1. cubic CdS(110)/tetragonal CuInSe₂(110) heterostructure: r2SCAN+rVV10 with HSE06 band edges valence band lineup (CdS measured from CuInSe₂) -1.12 eV; vs experimental value: the interface of CdS with CuInSe2: valence band offset 0.79 eV (in size, (001) face, CdS on decapped CuInSe2(001), photoemission)
2. Bi₂₅FeO₃₉ (P1, No. 1): r2SCAN+U convex hull distance ΔE_hull 5 meV atom⁻¹, ρ_calc 9.12 g cm⁻³, formation energy with SOC -1.218 eV/atom; vs experimental value: Bi25FeO39 (I23): formation enthalpy -7701 kJ/mol, or -1.228 eV/atom (298.15 K, solution calorimetry)
3. orthorhombic-I HfO₂ (Pbca, No. 61), V_Hf defect: r2SCAN with HSE06 band edges number of unpaired spins in charge state -4 0.00
4. As₂Te₂S (P-1, No. 2): r2SCAN+rVV10 shifted to the HSE06 gap theoretical energy difference ΔE (absorption onset minus band gap) 0.25 eV, photon energy at which the direct absorption coefficient reaches 10 μm⁻¹ 2.11 eV, absorption coefficient at 589 nm from direct transitions 10 per μm, maximum theoretical PV efficiency for a 0.5-micrometer-thick absorber (direct absorption only) 21.1 %
5. AlSe (P63mc), As substituting for Se (site 4 of 4), 1 in 24: SevenNet-0 (machine-learned potential) (remark: doubtful: it includes the strain energy of another functional's geometry) substitution energy 1.5 eV
6. ordered SnSe₀.₅S₁.₅ (Pmn2₁, No. 31): HSE06 theoretical bandgap in the monolayer limit 1.89 eV
7. Y₃AgAl₂ (P4/mmm, No. 123): r²SCAN optical absorption per unit volume of a small spherical particle in water between 400 and 700 nm 15 μm²/μm³, optical absorption per unit volume of a small spherical particle in water between 700 and 1350 nm 4.3 μm²/μm³
8. ordered Mg₀.₂₅Zn₀.₇₅Se (P-43m, No. 215), 2p3/2 core orbital of zinc: HSE06 BE relative to the VBM 1018.09 eV
9. Cu2ZnSnSeTe3 (Cm), +3% biaxial strain in the (001) plane: HSEsol (remark: doubtful) theoretical smallest direct gap 0.415 eV
10. zinc gallium tin oxide glass (Zn₀.₅₆Ga₀.₂₆Sn₀.₁₈O₁.₃₁): r2SCAN+rVV10 (remark: a learned potential made the glass) specific heat capacity in the harmonic approximation at 100 K 0.207 J g⁻¹ K⁻¹, specific heat capacity in the harmonic approximation at 150 K 0.300 J g⁻¹ K⁻¹, specific heat capacity in the harmonic approximation at 200 K 0.371 J g⁻¹ K⁻¹, specific heat capacity in the harmonic approximation at 250 K 0.423 J g⁻¹ K⁻¹, specific heat capacity in the harmonic approximation at 300 K 0.461 J g⁻¹ K⁻¹, specific heat capacity in the harmonic approximation at 400 K 0.509 J g⁻¹ K⁻¹
11. Mg8RhSn2 (Immm): r²SCAN (remark: metallic, and in good metals electrons carry most of the heat) ratio of bulk modulus to shear modulus 2.28, compressional wave velocity 4.52 km s⁻¹, sound velocity v_T (shear mode) 2.38 km s⁻¹, average elastic wave velocity v_m 2.66 km s⁻¹, Debye temperature 286 K, minimum lattice thermal conductivity 0.67 W/(m K)
12. Ga₂AlTe₃ (C2/m, No. 12): r2SCAN + spin-orbit coupling undoped electrical conductivity over relaxation time at 900 K 0.00077 ×10¹⁸ per Ω m s
13. (001) Ca₂InN surface (Cmcm, No. 63), Ca₂InN termination above Ca₂InN: r²SCAN E_vac − E_F 3.3 eV
14. Ti₆VSb₂ (P-62m, No. 189): r²SCAN heat of formation -0.3 eV/atom
15. (001) SrZnTi₂O₆ surface (C2/c, No. 15), half a layer of O termination above half a layer of O, Ti, O, SrZn, O, Ti, 2 O, 2 O and Ti, from the bulk band edges: r²SCAN surface EA 2.6 eV
16. (110) SmBS₃ surface (Pna2₁, No. 33), B termination above 2 S: r²SCAN outward relaxation of surface B atoms relative to the slab center -0.04 Å
17. Mg3Rh2CuIn3 (P-62m): MS2 heat of formation -0.3 eV/atom
18. Ca₄OCl₆ (P6₃mc, No. 186): r²SCAN (remark: signs depend on the cell's orientation) ionic part of the EO coefficient r51 -0.70 pm/V, ionic part of the EO coefficient r33 -0.32 pm/V, ionic part of the EO coefficient r13 -0.07 pm/V
19. TaPd (P4/nmm, No. 129), Cd_Ta defect, 1-in-16 replacement: r2SCAN+SOC (remark: doubtful: it includes the strain energy of another functional's geometry) substitution energy 0.9 eV
20. Li₂InAsS₄ (I-42m, No. 121): r²SCAN heat of formation -0.7 eV/atom
21. LaYRh₂In₄ (Amm2, No. 38): r²SCAN reflectance at 450 nm 52 %, reflectance at 550 nm 47 %, reflectance at 633 nm 51 %, reflectance at 650 nm 51 %
22. ordered W₀.₅Mo₀.₅S₂ (Amm2, No. 38), Nb_W defect: r2SCAN+rVV10 with HSE06 band edges ε(0/-1) − E_v 0.10 eV, E_c − ε(0/-1) 1.43 eV
23. Nb3Cu (P4/nmm): r²SCAN shortest Cu–Cu distance 2.62 Å, NN Nb–Cu separation 2.67 Å, shortest Nb–Nb distance 2.81 Å
24. Mg₂In₂Se₅ (P-3m1, No. 164), vanadium substituting for Mg, growth conditions giving the lowest defect formation energy: r2SCAN+rVV10 with HSE06 band edges E_f(q = +3, E_F = E_VBM) -0.86 eV, E_f(q = +2, E_F = E_VBM) -1.02 eV, E_f(q = +1, E_F = E_VBM) -0.80 eV, E_f(q = 0, E_F = E_VBM) 0.22 eV